According to DFT-r2SCAN, Ta2NiH3 (Pna2_1) has a theoretical bandgap energy of 0.00 eV. According to DFT-HSE06, Ba4BiTe2Br (I4/mmm) has a theoretical bandgap energy of 1.02 eV. At the vdW-DF3-opt2 level, the (1 0 0) surface plane of In2PSb (C2) (17.5 Å film) shows a theoretical bandgap energy of 0.45 eV. According to DFT-HSE06, LiAgInGaS4 (C2) has a theoretical bandgap energy of 2.71 eV. At the DFT-r2SCAN level, SrPd2Au4 (I4/mmm) shows a theoretical bandgap energy of 0.00 eV. At the DFT-PBEsol level, La2Ru3CoGa4 (P-4m2) shows a theoretical bandgap energy of 0.00 eV. At the DFT-HSE06 level, SrMgGe (Pnma) shows a theoretical bandgap energy of 0.40 eV. At the mBEEF level, In8Sn3 (C2/m) shows a theoretical bandgap energy of 0.00 eV. According to r²SCAN+D4, CoSb2O6 (P42/mnm) has a theoretical bandgap energy of 0.15 eV. In the lab, it shows an optical gap of 1.82 eV (powder, UV-visible spectroscopy). According to DFT-HSE06, Sr10Ca2Ga4Al10O32Te (I-4) has a theoretical bandgap energy of 2.49 eV. According to HSE06 with spin-orbit coupling, La4AsP3 (Pm-3m) has a theoretical bandgap energy of 0.00 eV. At the r²SCAN+D4 level, InGaSSe (R3m) shows a theoretical bandgap energy of 1.07 eV. At the DFT-HSE06 level, LiCuIn2Te4 (I-4) shows a theoretical bandgap energy of 1.52 eV. According to PBE0, AcZrNbO6 (P2/m) has a theoretical bandgap energy of 5.88 eV. According to r²SCAN+U+rVV10, Na2Ag2NiCl6 (C2/m) has a theoretical bandgap energy of 2.38 eV. According to DFT-HSE06, Sr3Tc2O7 (I4/mmm) has a theoretical bandgap energy of 2.97 eV.